{"formula": "NiGe", "sg": "P6/mmm", "xc": "DFT-PBEsol", "cell volume per atom [Å3/atom]": 13.8, "lab value": "NiGe (Pnma): volume = 13.40 Å³/atom (diffraction)"}
{"formula": "Cs2SiTeS2", "sg": "C2/m", "xc": "r2SCAN+rVV10 shifted to the HSE06 gap", "long-wavelength index of refraction": 1.98, "optical dielectric constant": 3.93, "index of refraction at 589 nm": 2.06, "birefringence Δn at long wavelengths": 0.175, "refractive-index anisotropy at 589 nm": 0.225, "constringence": 17}
{"formula": "CaLiSn", "sg": "I4/mmm", "xc": "OFR2", "cell volume per atom [Å3/atom]": 25.3}
{"formula": "K6GaAs3", "sg": "P21/m", "xc": "r2SCAN+rVV10", "principal component of the electric field gradient at the gallium site [×10²¹ V/m²]": 14.0, "asymmetry parameter η of the Ga EFG tensor": 0.20, "magnitude of the Ga quadrupole coupling constant [MHz]": 57.9, "highest Ga NQR frequency [MHz]": 29.1}
{"formula": "LaSeCl", "sg": "Pmmn", "case": "keeping the YSeCl lattice", "xc": "DD-r2SCANH", "calculated band gap [eV]": 3.21}
{"formula": "Ru2PtGa3", "sg": "Cmmm", "xc": "DFT-r2SCAN", "elastic constant C11 [GPa]": 346, "elastic constant C12 [GPa]": 171, "elastic constant C13 [GPa]": 164, "elastic constant C22 [GPa]": 322, "elastic constant C23 [GPa]": 152, "elastic constant C33 [GPa]": 325}
{"formula": "post-perovskite MgGeO3", "sg": "Cmcm", "case": "Ge_i, in the growth environment that most promotes this defect", "xc": "r2SCAN with HSE06 band edges", "remark": "further charges may be stable", "formation energy E_f of the defect with charge +1 for a Fermi level at the top of the valence band [eV]": 3.87, "formation energy E_f of the defect with charge 0 for a Fermi level at the top of the valence band [eV]": 7.67}
{"formula": "Gd10Si8O3", "sg": "P6/mmm", "xc": "DFT-r2SCAN", "μ0M [T]": 1.61, "spin polarization ratio at the Fermi level [%]": 36}
{"formula": "LiNbO2", "sg": "P63/mmc", "case": "neutral Nb vacancy, Nb-rich", "xc": "DFT-r2SCAN", "unrelaxed defect formation energy [eV]": 5.69, "ΔM_tot [μ_B]": 1}
{"formula": "AgCuO2", "sg": "I4_122", "xc": "DFT-r2SCAN", "energy above the hull (EAH) [meV/atom]": 70, "atomisation energy per atom [eV per atom]": 3.55, "density [g/cc]": 6.74}
{"formula": "KNiGa4As2", "sg": "R-3m", "xc": "DFT-PBEsol", "net spin moment [Bohr magnetons per atom]": 0.00}
{"formula": "In2SnSe4", "sg": "C2/m", "case": "(001) surface, ending in half a plane of SnSe2 over In", "xc": "r2SCAN+rVV10", "Δz of surface Se (positive away from the slab center) [Å]": -0.05, "Δz of surface Sn (positive away from the slab center) [Å]": -0.22}